First-principles data

formula, space group, system, experimental value, functional, remark, result
CdSnSb2, I-42d, holes, -, r2SCAN with spin–orbit coupling, "The undoped crystal's own electrons and holes change the coefficient by 10 μV/K or more up to 10¹⁹ per cm³ at 300 K, up to 10¹⁹ at 600 K and up to 10²⁰ at 900 K, and the second set's often at heavier doping and lower temperature too. Those values, of which some even have their sign reversed, hang on the gap, and on giving electrons and holes the same relaxation time. r2SCAN usually makes a gap too narrow", Seebeck coefficient at 600 K and a carrier concentration of 1e+18 cm⁻³ -62 μV K⁻¹; Seebeck coefficient at 600 K and a carrier concentration of 1e+19 cm⁻³ 126 μV K⁻¹; Seebeck coefficient at 600 K and a carrier concentration of 1e+20 cm⁻³ 128 μV K⁻¹
Ga₆Rh₄Sr, P6̄m2, -, -, r2SCAN, -, enthalpy of formation -0.59 eV atom⁻¹
AgAu₅Ba₈, I4̄, "neutral barium vacancy (V_Ba) (next to 1 Ag and 2 Au), 28-atom host supercell", -, HSE06, -, electronic DOS in a window of about ±0.4 eV centered on the Fermi energy 0.620 states/eV per atom
Mn₂PdPt, Cmmm, -, "Mn2PdPt (alloy, P4/mmm): ordered moment = 4.09 μB (for Mn, 296 K, neutron powder diffraction)", r2SCAN, -, maximum local magnetic moment 4.08 μ_B; net magnetization 0.00 T; abs((N_↑ − N_↓)/(N_↑ + N_↓)) at EF 0.00 %; energy advantage of parallel spin alignment over the best alternative arrangement -181 meV per magnetic atom
AgAuCs₄Cu₂, Pmm2, -, -, HSE06, doubtful: it relaxed to a cell whose proportions differ from the given one's by over 8%, theoretical electronic band gap 0.00 eV
BrCaCl₅MgTl₂, P1, pressurized to 4 GPa, -, GAM, -, "relative permittivity εr (electronic contribution, averaged over directions) 3.796; long-wavelength refractive index n∞ averaged over polarisation directions 1.948"
Na2O2·8H2O, C2/c, -, -, r2SCAN+rVV10 shifted to the HSE06 gap, -, static index of refraction (electronic only) 1.47; optical permittivity ε_opt 2.15; n at 589 nm 1.48; optical birefringence (λ → ∞) 0.016; birefringence at 589 nm 0.016; Abbe value 75
AgAl₂AsSe₂, I4̄m2, -, -, r2SCAN+rVV10, -, r2SCAN Boltzmann-transport lattice thermal conductivity κl along the best-conducting direction at 300 K 2.61 W/(m K)
Co₃NiRh₄, I4/mmm, -, -, r2SCAN, -, theoretical electronic band gap 0.00 eV
Au₂RhY, I4̄m2, -, -, r2SCAN, -, worst-axis ρ0λ 19.6 ×10⁻¹⁶ Ω m²
BaF₇P(011̄) surface, P1̄, "top layer F, then F, F and P", -, r2SCAN, -, outward relaxation of surface F atoms relative to the slab center -0.25 Å
MnP-type MoAs, Pnma, -, -, "r2SCAN, at 300 K with vibrations", -, "mean atomic volume at T = 300 K (r²SCAN, lattice vibrations included) 16.41 Å^3/atom"
AcKO₂, R3̄m, -, -, r2SCAN, -, in-plane (ab) electron effective mass 0.39 m₀; electron effective mass along [001] 0.43 m₀
Sr2AuF6, Cmce, at 300 K, -, r2SCAN, -, frequency ω at which the normalized cumulative κL of 100 nm grains reaches 50% 52 cm-1; frequency ω at which the normalized cumulative κL of 100 nm grains reaches 90% 201 cm-1
pentatitanium trisilicide (Ti₅Si₃), P6₃/mcm, -, linear thermal expansion coefficient = 10.5 10⁻⁶/K (298 to 1273 K), r2SCAN, -, average linear CTE at 100 K 3.3 ppm/°C; average linear CTE at 200 K 6.5 ppm/°C; average linear CTE at 300 K 7.7 ppm/°C; average linear CTE at 400 K 8.2 ppm/°C; average linear CTE at 500 K 8.5 ppm/°C; average linear CTE at 700 K 8.8 ppm/°C
CH₃CoNa₃O₇P₂, P2₁/m, -, -, r2SCAN+rVV10 shifted to the HSE06 gap, -, principal refractive index at 589 nm (11° from a) 1.55; principal refractive index at 589 nm (axis inclined 17° to c) 1.55; refractive index n along [010] at λ = 589 nm 1.58